{"compound": "Sc₃IF₈", "space_group": "#38", "method": "DFT (r2SCAN)", "density [g/cm³]": 2.92, "energy above competing phases [meV/atom]": 25, "cohesive energy [eV/atom]": 5.62}
{"compound": "Mg3Cd", "space_group": "P63/mmc", "method": "DFT (PBEsol)", "elastic constant C44 [GPa]": 24.76, "Poisson's ratio (Hill average)": 0.261, "longitudinal speed of sound in a polycrystal [km/s]": 4.630, "transverse speed of sound in a polycrystal [km/s]": 2.633, "elastic Debye temperature [K]": 315.2, "measured": "Debye temperature = 290 K (measured at about half the Debye temperature)"}
{"compound": "half-Heusler ZrNiSn", "space_group": "F-43m", "method": "DFT (PBEsol)", "remark": "without LO-TO splitting", "highest zone-center phonon frequency [cm⁻¹]": 231}
{"compound": "Mg4CdZnN4", "space_group": "P4/mmm", "method": "DFT (r2SCAN)", "net magnetic moment [μB per atom]": 0.00}
{"compound": "SbTeBr", "space_group": "#62", "method": "r²SCAN+rVV10", "formation energy [eV per atom]": -0.38}
{"compound": "L12 scandium trialuminide", "system": "under 5 GPa", "method": "DFT-LDA", "lowest optical phonon at the zone centre (negative if imaginary) [cm⁻¹]": 263.5}
{"compound": "BiVSe4", "space_group": "P2/m", "system": "sheet, 1 layer", "method": "PBE+D3(BJ)", "remark": "doubtful: the cell's symmetry or starting geometry may have kept it from a lower structure", "cleavage energy [J/m²]": 0.53}
{"compound": "CeMgCo₄ intermetallic", "space_group": "#216", "method": "DFT (PBE)", "volume [Å³ per atom]": 14.5}
{"compound": "RbInZrBr₆ (rubidium indium zirconium bromide)", "space_group": "#146", "method": "r²SCAN+rVV10", "density [g/cm³]": 4.36, "energy above competing phases [meV/atom]": 5, "cohesive energy [eV/atom]": 3.59}
{"compound": "Ta₂Pt₂GaAl intermetallic", "space_group": "#115", "method": "hybrid DFT (HSE06)", "static dielectric constant": 23.2}
{"compound": "TiZrN₂ (titanium zirconium nitride)", "space_group": "#123", "method": "PET-OMat-S (machine-learned potential)", "shear modulus (Hill average) [GPa]": 134.7, "Young's modulus (Hill average) [GPa]": 343.5, "elastic constant C11 [GPa]": 425.9, "elastic constant C12 [GPa]": 202.5, "elastic constant C13 [GPa]": 133.1, "elastic constant C33 [GPa]": 503.6}
{"compound": "KAlS₂ (potassium aluminum sulfide)", "space_group": "#19", "method": "HSEsol", "net magnetic moment [μB per atom]": 0.00}
{"compound": "Ti₃O₅ (trititanium pentoxide)", "space_group": "#12", "method": "r²SCAN+rVV10", "width of the clear window above the lowest plasmon [eV]": 0.48, "width of the hyperbolic range of photon energy [eV]": 0.67, "chroma C*": 49, "lightness L*": 66, "redness a*": -4, "yellowness b*": 49}
{"compound": "Ti₂Cu₂In intermetallic", "space_group": "#127", "system": "treated as non-magnetic", "method": "DFT (r2SCAN)", "shear modulus [GPa]": 69, "Young's modulus [GPa]": 177}
{"compound": "Ba₂Lu₂O₄Te", "space_group": "#2", "method": "DFT (PBE)", "volume [Å³ per atom]": 22.5}
{"compound": "Nb₂CSe₂", "space_group": "#166", "method": "r²SCAN+rVV10", "formation energy [eV per atom]": -0.92}
{"compound": "CeAuSb", "space_group": "P63/mmc", "method": "DFT (r2SCAN)", "largest atomic moment [μB]": 1.07, "size of the spin polarisation at Fermi level [%]": 0.0}
{"compound": "ScV4N5", "space_group": "P4/mmm", "system": "neutral N vacancy (3-fold site), 30-atom cell, from the pure elements", "method": "PET-OMat-S (machine-learned potential)", "formation energy [eV]": 3.43}
{"compound": "Al₃PAsSb", "space_group": "#44", "method": "HSE06@PBE", "theoretical band gap [eV]": 1.71}
{"compound": "LuRu₂Ge₂ (lutetium ruthenium germanide)", "space_group": "#139", "method": "PBEsol with the coupling to phonons", "Sommerfeld coefficient γ [mJ/(mol K²)]": 8.75}
{"compound": "chalcopyrite silver aluminum sulfide", "system": "start: r²SCAN", "method": "GW (G0W0 from r²SCAN)", "theoretical band gap [eV]": 3.44, "measured": "band gap = 3.13 eV (single crystal, room-temperature gap)"}
{"compound": "FeAg7O2", "space_group": "R-3m", "method": "DFT (r2SCAN)", "largest atomic moment [μB]": 3.81, "magnetisation [T]": 0.00, "size of the spin polarisation at Fermi level [%]": 0.0, "lead of parallel spins over the best other order [meV per magnetic atom]": -34}
{"compound": "Tl₂MgNiCl₆ (thallium magnesium nickel chloride)", "space_group": "#164", "method": "r²SCAN+rVV10", "formation energy [eV per atom]": -1.50}
{"compound": "GaSb (gallium antimonide)", "system": "under 0.5 GPa", "method": "DFT (PBEsol)", "lattice constant a [Å]": 6.085, "density [g/cm³]": 5.645, "mean distance to the nearest neighbour [Å]": 2.635, "shortest distance from Sb to its first shell of neighbours [Å]": 2.635, "longest distance from Sb to its first shell of neighbours [Å]": 2.635, "change in volume [%]": -1.133, "measured": "GaSb (F-43m) at ambient pressure: a = 6.09 Å (single crystal, 300 K); GaSb (zincblende, F-43m) at ambient pressure: density = 5610 kg/m³ (298 K)"}
{"compound": "ZrMo2O8", "space_group": "P-3m1", "method": "r²SCAN+U", "formation energy [eV per atom]": -2.43}
{"compound": "MgCoRhO4", "space_group": "Imma", "method": "DFT (r2SCAN)", "volume [Å³ per atom]": 10.3}
{"compound": "beta-HgS", "space_group": "F-43m", "method": "DFT (PBE)", "volume [Å³ per atom]": 27.1, "measured": "volume = 25.05 Å³/atom (diffraction)"}
{"compound": "W₃NiB₃ (tungsten nickel boride)", "space_group": "#63", "method": "DFT (r2SCAN)", "formation energy [eV per atom]": -0.44}
{"compound": "KLiTe (potassium lithium telluride)", "space_group": "#129", "system": "under 2 GPa", "method": "DFT-LDA", "mean electron effective mass [electron masses]": 0.24}
{"compound": "Ba₂HgAs₂ (barium mercury arsenide)", "space_group": "#139", "method": "r²SCAN+rVV10", "net magnetic moment [μB per atom]": 0.00}
{"compound": "cubic perovskite LiEuH₃", "system": "U: 9", "method": "r²SCAN+U", "volume in r2SCAN+U [Å³ per atom]": 10.66, "coupling of the nearest spins in r2SCAN+U (positive if ferromagnetic) [meV]": 1.83, "sum of one spin's couplings in r2SCAN+U [meV]": 10.7, "Curie-Weiss temperature in r2SCAN+U [K]": 53, "measured": "volume = 10.87 Å³/atom (diffraction)"}
{"compound": "rock-salt LiCl", "space_group": "Fm-3m", "system": "at 6 GPa", "method": "DFT (PBE)", "hole mass (harmonic mean over directions) [m_e]": 1.198}